Computed values

| Crystal | Symmetry | Theory | Result | experiment |
|---|---|---|---|---|
| distrontium rhodate | No. 139 | PBEsol+DMFT at 600 K, paramagnetic | m*/m_band (DMFT) 1.53; electronic specific heat coefficient γ per formula unit from dynamical mean-field theory 18.1 mJ/(mol K²); largest DMFT instantaneous local moment m_inst along the spin quantisation axis 1.37 Bohr magnetons; largest dynamically screened local magnetic moment along a single axis in the paramagnetic phase (DMFT) 0.42 Bohr magnetons; DMFT-calculated electronic gap of the paramagnet 0.0 eV | Sr2RhO4 (I41/acd): Sommerfeld coefficient = 17.71 mJ/(mol K²) (from 1.5 to 7 K, from the heat capacity, on a single crystal) |
| cubic SrVO3 | Pm-3m | PBEsol+DMFT at 600 K, paramagnetic | m*/m_band (DMFT) 1.65; electronic specific heat coefficient γ per formula unit from dynamical mean-field theory 7.8 mJ/(mol K²); instantaneous local moment (DFT+DMFT) 1.576 Bohr magnetons; long-lived local magnetic moment (DMFT) 0.39 Bohr magnetons; DMFT-calculated electronic gap of the paramagnet 0.0 eV | Sommerfeld coefficient = 8.2 mJ/(mol K²) (from about 0.5 to 20 K, by heat-pulse calorimetry, on a polycrystal) |